Computed values

Calculations on GdAl2 (Fd-3m) with HSE06 hybrid DFT yield a bulk modulus of 81 GPa. In experiments on GdAl2 (Fd-3m), the bulk modulus is 80 GPa.
Calculations on CaMg(TeO3)2 (No. 15) with r2SCAN meta-GGA yield a bulk modulus of 39 GPa.